Calculated properties

According to r2SCAN with spin–orbit coupling, holes in AlRhO3 (P63/mmc) (remark: The holes are so heavy that they may hop rather than move in bands, which the calculation assumes) has a Seebeck coefficient S at T = 300 K and doping concentration 1e+18 cm⁻³ of 830 μV/K, a Seebeck coefficient S at T = 300 K and doping concentration 1e+19 cm⁻³ of 632 μV/K, a Seebeck coefficient S at T = 300 K and doping concentration 1e+20 cm⁻³ of 434 μV/K and a Seebeck coefficient S at T = 300 K and doping concentration 1e+21 cm⁻³ of 237 μV/K. According to DFT-LDA, RhRuFeGe (F-43m) has a lowest optical phonon frequency at Γ (imaginary shown as negative) of 198.9 cm⁻¹. According to HSE06 hybrid DFT, the fluorine–vacancy complex (F$_{O}$–V$_{O}$) in zircon (ZrSiO$_4$) (remark: shallow levels aren't counted) has a highest thermodynamically stable charge state of 3 e and a lowest stable charge state q$_{min}$ of -2 e. According to r2SCAN meta-GGA, Co$_3$Ca$_4$C$_5$ (P-1) has a volume per atom of 16 Å3/atom. According to r2SCAN meta-GGA, Al$_7$Ga$_4$Sr$_3$ (C2/m) has a spectral width of the indefinite-permittivity range of 0.00 eV and an average imaginary part of the interband relative permittivity (800–2500 nm) of 51. At the r2SCAN+U level, GaMnYO$_5$ (Pbam) shows an average volume of yttrium atoms by Bader partitioning of 12.0 Å^3, an average volume of manganese atoms by Bader partitioning of 6.5 Å^3, an average volume of gallium atoms by Bader partitioning of 8.0 Å^3 and an average volume of oxygen atoms by Bader partitioning of 12.1 Å^3. According to HISS, KEuPSe4 (P21/m) (on the r2SCAN+rVV10 structure) has a calculated band gap of 2.2 eV. In experiments on it, the optical gap is 1.88 eV (at an unstated temperature). At the r2SCAN meta-GGA level, Ni$_2$Ti$_2$Sb (P4/mbm) shows a DOS at E$_F$ of 0.46 per eV per atom. At the r2SCAN meta-GGA level, K2Ni3Se4 (Fddd) shows a compression modulus of 26 GPa. According to r2SCAN+rVV10, ZrSe$_3$ (P2$_1$/m) (600 K) has a phonon frequency below which 50% of the heat is carried of 41 cm⁻¹ and a phonon frequency below which 90% of the heat is carried of 97 cm⁻¹. At the r2SCAN meta-GGA level, Fe$_2$Zr$_2$GeSiC (Cm) shows a formation energy of -0.6 eV atom⁻¹. At the r2SCAN meta-GGA level, MgGa3 (Pm-3m) shows an unscreened Drude plasma energy of 9.85 eV, a lowest plasmon energy ħω_pl of 13.69 eV, a localized surface plasmon resonance quality factor −ε$_1$/ε$_2$ at 633 nm of 2.6, an opaque-surface solar absorptance α$_{sol}$ of 11 %, a T$_{lum}$ (film thickness 10 nm) of 12 % and an average imaginary part of the interband relative permittivity (800–2500 nm) of 96. According to r2SCAN+U, delafossite FeCuO$_2$ (R-3m) has an average Bader charge of Cu of 0.61 e, an average Bader charge of Fe of 1.91 e and an average Bader charge of O of -1.26 e. According to HSE06 hybrid DFT, NbLa$_3$O$_7$ (C222$_1$) has a calculated min. direct gap of 4.67 eV and a calculated energy gap including spin-orbit interaction of 4.47 eV. Experimentally, NbLa3O7 (phase not stated) has a band gap of 3.9 eV (powder). According to r2SCAN meta-GGA, HfFeP (P-62m) has a modulus of rigidity of 111 GPa, a Young's modulus of 278 GPa, a Poisson's coefficient ν of 0.25, a ρ$_{calc}$ of 10.5 g/cm3, a modulus of hydrostatic compression of 185 GPa and a universal anisotropy index A^U of 0.26. According to r2SCAN meta-GGA, InNi$_8$Fe$_2$ (C2/m) has a formation energy of -0.1 eV atom⁻¹.